Calculated properties

Pt2SSe3 (space group P3m1) was studied in r²SCAN, where its density of electronic states g(E) within roughly 0.4 eV on either side of the Fermi level equals 0.195 states/eV per atom.

In3ScN4 (space group Pm) was studied in HSE, where its calculated band-gap energy equals 1.73 eV.

In experiments on MnS (Fm-3m), the Néel temperature is 160 K (fcc magnetic ion lattice). Within r²SCAN+rVV10 fit to orders, Monte Carlo, manganous sulfide (MnS) (space group P4/nmm) is found to have a Néel point from a spin-model fit to magnetic orders of 632 K.

Fe5Co7Si8 (space group P-1) was studied in r²SCAN, where its calculated band-gap energy equals 0.00 eV.

Within GGA-PBEsol, magnesium germanium nitride (MgGeN2) (space group R3m) ((0001)-plane biaxial strain: +1.5%) is found to have a mean atomic volume of 12.3 Å³/atom.

Within GGA-PBEsol, YNi2Si2 (space group I4/mmm) (at the lattice parameters of YPd2Si2) is found to have a mean nearest-neighbor separation of 2.523 Å and an average Ni-site bond length (4 nearest neighbors) of 2.359 Å.

CaGa2 (space group R-3m) was studied in AM05, where its density of electronic states g(E) within roughly 0.2 eV on either side of the Fermi level equals 0.491 states/eV per atom and its average Fermi velocity equals 6.892 10⁵ m/s.

Within r²SCAN, NaAuGa (space group P-62m) is found to have a ΔHf of -0.34 eV atom⁻¹.

Within r²SCAN, eta-carbide W6Co6C (remark: the magnetic order is undecided) is found to have a magnetic moment of 0.74 μB/atom.

YAlSi (space group Cmcm) was studied in r²SCAN, where its ΔHf equals -0.67 eV atom⁻¹.

Within r²SCAN, NaFeCr2O8 (space group C2/m) is found to have a density of 3.24 g cm⁻³, an energy relative to competing phases of -22 meV/atom and an atomization energy per atom of 4.80 eV atom⁻¹.

Li2CuSb (space group F-43m) (-2% uniaxial strain along [111]) was studied in GGA-PBEsol, where its lowest zone-centre optic mode frequency (negative when imaginary) equals 130.4 cm^-1, its lattice thermal conductivity (κxx + κyy + κzz)/3 at 300 K equals 4.533 W/m-K, its phonon thermal conductivity κph in the plane normal to c at 300 K equals 4.243 W/m-K, its c-axis lattice thermal conductivity at 300 K equals 5.113 W/m-K and its mean κ_lat of the monoisotopic crystal at T = 300 K equals 4.573 W/m-K.

Ba2AuGe (space group Pmma) was studied in GGA-PBE, where its ΔHf equals -0.64 eV atom⁻¹.

AuCu3Sn4 (space group P2/m) (at 1.5 GPa) was studied in SCAN, where its calculated band-gap energy equals 0.00 eV.

When ZnO (P63mc) is measured, the shear modulus is 45.6 GPa (ceramic, pore-free), the Young's modulus is 120 GPa (303 K), the C11 is 209.7 GPa (zincite, single crystal, 298 K), the C12 is 121.1 GPa (zincite, single crystal, 298 K), the C13 is 106.1 GPa (300 K) and the C33 is 209.5 GPa (300 K). wurtzite ZnO (space group P63mc) was studied in PET-OMAD-S (machine-learned potential), where its VRH shear modulus G equals 38.40 GPa, its VRH-averaged elastic modulus E equals 105.7 GPa, its elastic tensor component C11 equals 196.6 GPa, its elastic tensor component C12 equals 123.2 GPa, its elastic tensor component C13 equals 106.6 GPa and its elastic tensor component C33 equals 217.3 GPa.

An atomically thin sheet of alpha-tellurium(I) iodide (2-layer-thick film) was studied in MACE-MPA-0+D3(BJ) (machine-learned potential), where its cleavage energy Ecl equals 0.31 J/m².

Within r²SCAN, Pa3ZrS4 (space group R-3m) is found to have a density of 9.44 g cm⁻³, an atomization energy per atom of 6.29 eV atom⁻¹ and a density of states at the Fermi level of 1.216 per eV per atom.

Within r²SCAN, PaB2 (space group P6/mmm) is found to have a density of 11.69 g cm⁻³, an energy relative to competing phases of -127 meV/atom, an atomization energy per atom of 6.90 eV atom⁻¹ and a density of states at the Fermi level of 0.47 per eV per atom.

β-VTeO4 (space group P21/c) was studied in r²SCAN+U, where its calculated band-gap energy equals 2.07 eV.

SmHoIn2O6 (space group Amm2) (gap: HSE06, wavelength: 589, thickness: 500) was studied in PBE with independent particles and HSE06's gap, where its high-frequency dielectric constant ε∞ in the independent-particle approximation equals 4.34.

Within GW (G₀W₀@PBEsol), InBN2 (space group P-4m2) ((001)-plane biaxial strain: +1%) is found to have a calculated direct band gap of 1.670 eV.

AgMoO2(AsO4) (space group Pca21) was studied in r²SCANh, where its calculated band-gap energy equals 2.74 eV.

AgGaSiS4 (space group I-4) was studied in HSEsol, where its ΔHf equals -0.69 eV atom⁻¹.

Within r²SCAN+U, Be2CrF6 (space group C2/m) is found to have a mean atomic volume of 13.8 Å³/atom.

Experiment gives YB2C2 (P4/mbm) a band gap of 0 eV (a metal, no gap). Within DFT-LDA, YB2C2 (space group P4/mbm) (compare: mixture) is found to have a calculated LDA band gap of 0.00 eV.

Within r²SCAN+rVV10, MgSnAsP (space group I212121) is found to have a density of 3.97 g cm⁻³, an energy relative to competing phases of 3 meV/atom and an atomization energy per atom of 3.37 eV atom⁻¹.

Within r²SCAN, matlockite-type lead fluoride iodide is found to have a clamped-ion dielectric permittivity ε(∞) of 5.47.

Within HSE, CrVO4-type titanium(III) orthophosphate is found to have a magnetic moment of 0.00 μB/atom.

Within HSE, Ba2OBr2 (space group Ibam) is found to have a calculated band-gap energy of 4.52 eV.

Within r²SCAN+rVV10, Cs2NaAl3F12 (space group R-3m) is found to have a magnetic moment of 0.00 μB/atom.

Within PBEsol+DMFT at 600 K with a fixed double counting, V3S4 (space group C2/m) (double counting: fixed, kelvin: 600) is found to have a spectral weight on magnetic ions normalised to the total at the poorer edge of the DMFT energy gap, assigned 0 if there is no gap or a broad band sets it of 0.0 %.

GdPb3 (space group Pm-3m) was studied in r²SCAN, where its density equals 11.22 g cm⁻³, its atomization energy per atom equals 3.50 eV atom⁻¹ and its density of states at the Fermi level equals 0.70 per eV per atom.